Simulation summary

MgNi4Sb2 (R-3m)
functional: MACE-MPA-0 (machine-learned potential)
remark: doubtful: it relaxed to a cell whose proportions differ from the given one's by over 8%
E_form: -0.12 eV/atom

orthorhombic Sn2AuRh (Pmma)
functional: r2SCAN
magnetization M: 0.00 Bohr magnetons per atom

monoclinic C10H11NO8Zn (P2_1)
functional: r²SCAN+rVV10
⟨q_Bader⟩(N): -1.21 e
⟨q_Bader⟩(H): 0.37 e
⟨q_Bader⟩(Zn): 1.41 e
⟨q_Bader⟩(C): 0.57 e
⟨q_Bader⟩(O): -1.26 e

hexagonal AlRhY (P-62m)
functional: r2SCAN
g(EF): 0.64 per eV per atom

Au4Ga2Sn (R-3m)
functional: r2SCAN
unscreened plasma energy of the conduction electrons: 7.36 eV
minimum principal-axis bare plasma energy ħω_p,min: 7.16 eV
lowest plasmon energy: 10.54 eV
plasmonic figure of merit −ε′/ε″ at 633 nm: 1.2
solar energy absorption of an opaque layer: 20 %
luminous transmittance T_lum for a 10 nm thin film: 21 %

rhombohedral PuB2C (R-3m)
functional: r2SCAN
E_form: -0.52 eV/atom

tetragonal vanadium diantimonide (I4/mcm), under biaxial strain of -2% in the (110) plane
functional: LDA
volume: 18.6 Å3/atom
observed: unstrained VSb2 (I4/mcm): volume = 20.18 Å³/atom (293 K, diffraction)

monoclinic dibarium trisilicate (P2_1), (001) facet, outermost layer O, subsurface Ba, from the bulk band edges
functional: HSE06
E_vac − E_CBM: 0.07 eV

tetragonal Ni4Nb4Si7 (I4/mmm)
functional: r2SCAN
imaginary part of the dielectric constant due to interband transitions at 0.5 eV: 74
imaginary part of the dielectric constant due to interband transitions at 0.75 eV: 61
imaginary part of the dielectric constant due to interband transitions at 1 eV: 39
imaginary part of the dielectric constant due to interband transitions at 1.25 eV: 30
imaginary part of the dielectric constant due to interband transitions at 1.5 eV: 25
imaginary part of the dielectric constant due to interband transitions at 2 eV: 21

tetragonal Ni2PtFe (P4/mmm), neutral Vac_Fe center, 32-atom supercell, elemental reference states
functional: r2SCAN
formation enthalpy: 1.67 eV

V2TiReS8 (Pmm2), Pmm2 order with 0% unlike pairs
functional: r²SCAN+D3(BJ)
N(E) within ~0.4 eV of EF: 0.251 states/eV per atom
DOS spin polarization near EF: -22.38 %
max. atomic spin moment ms: 0.988 μB
energy difference ΔE with respect to the Pmm2 arrangement having 57% dissimilar-atom pairs: -0.073 meV atom⁻¹

hcp Ho (P63/mmc)
functional: MS2
lattice parameter a: 3.549 Å
unit-cell edge length c: 5.505 Å
observed: a = 3.58, c = 5.62 Å (293 K)

monoclinic SnPdS4 (P2/m)
functional: r²SCAN+rVV10
exfoliation energy: 20.0 meV/Å^2
energy of exfoliation: 74 meV atom⁻¹
interlayer binding energy for an energetically more favourable stacking: 21.3 meV/Å^2

orthorhombic manganese germanium nitride (Pna2_1)
functional: r2SCAN
max. atomic-sphere spin moment ms: 3.86 μB
avg. spin splitting (VBM − 1 eV to VBM): 0.022 eV
avg. spin splitting (CBM to CBM + 1 eV): 0.007 eV
total energy of the lowest non-AM ordering minus that of the lowest AM ordering: 34 meV per magnetic atom
observed: ordered moment = 3.5 μB (for Mn, 298 K)

tetragonal CrTi2B2 (P4/mbm)
functional: r2SCAN
⟨V_Bader⟩(Ti): 8.9 Å^3
⟨V_Bader⟩(Cr): 12.8 Å^3
⟨V_Bader⟩(B): 11.6 Å^3

U6Ni (I4/mcm)
functional: r2SCAN
imaginary part of the dielectric constant due to interband transitions at 0.5 eV: 201
imaginary part of the dielectric constant due to interband transitions at 0.75 eV: 136
imaginary part of the dielectric constant due to interband transitions at 1 eV: 93
imaginary part of the dielectric constant due to interband transitions at 1.25 eV: 71
imaginary part of the dielectric constant due to interband transitions at 1.5 eV: 57
imaginary part of the dielectric constant due to interband transitions at 2 eV: 40

trigonal Cu2BaS2 (P-3m1)
functional: r2SCAN
energy separation between the two highest valence bands: 0.00 eV

orthorhombic CrPb3O6 (Cmc2_1)
functional: r2SCAN
G: 9 GPa
elastic modulus: 26 GPa

hexagonal DyLiGe (P-62m)
functional: r2SCAN
compression modulus: 65 GPa

cubic yttrium oxide, Sb_Y center, under growth conditions most conducive to the defect, on the 8a site at (0, 0, 0)
functional: r²SCAN with HSE06 band edges
formation energy for EF in the middle of the band gap: 0.80 eV

monoclinic MnHg2Cl6 (C2/m)
functional: r²SCAN+U+rVV10
magnitude of the Mn spin magnetic moment with spin-orbit coupling: 4.51 μB

monoclinic SbClF6 (C2/m)
functional: HSE06
computed direct gap Eg^dir: 4.15 eV

tetragonal PtY2SrO5 (P4/mbm)
functional: r2SCAN
DOS effective mass md* of the conduction band: 6.6 m0
effective density of states for electrons at room temperature: 4.3e+20 cm⁻³
gap to the next-higher conduction band: 0.00 eV
hole mass: 2.3 m0
hole density-of-states effective mass: 3.6 m0
valence-band effective DOS at room temperature: 1.7e+20 cm⁻³

rhombohedral FeSb3P6O24 (R3)
functional: r²SCAN+U
volume: 13.1 Å3/atom

monoclinic UCe2Li3Se6 (C2/m)
functional: r2SCAN
atomisation energy per atom: 4.59 eV/atom
D_calc: 5.56 g/cm3
SOC-corrected formation energy: -1.799 eV/atom

tetragonal AgNi2Zr2 (P4/mbm)
functional: r2SCAN
compression modulus: 143 GPa

amorphous Ge0.08Se0.92
functional: r²SCAN with HSE06's shift
remark: a learned potential made the glass
optical constant n at 1550 nm: 2.578

Rb6CuF12 (R-3)
functional: r2SCAN
volume: 20.6 Å3/atom

monoclinic Y2LaCs3S6 (C2/m)
functional: r²SCAN+rVV10
remark: without LO-TO splitting
highest phonon wavenumber at q = 0 (without LO–TO splitting): 267 cm-1

C40 VSi2 (P6422)
functional: LDA
magnetization M: 0.00 Bohr magnetons per atom

MnIr5 (P2/m), (001) surface, ending in 2 Ir over MnIr
functional: r2SCAN
isotropic part of the surface stress tensor (positive for tension): 3.9 N/m

CoPt8 (I4/mmm), (110) surface, 17.5 Å film
functional: HSE06
remark: doubtful: the cells may be in different spin or electronic states, so their differences needn't come from the stated change
N(E) within ~0.2 eV of EF: 0.608 states/eV per atom
DOS spin polarization near EF: -1.42 %
max. atomic spin moment ms: 2.526 μB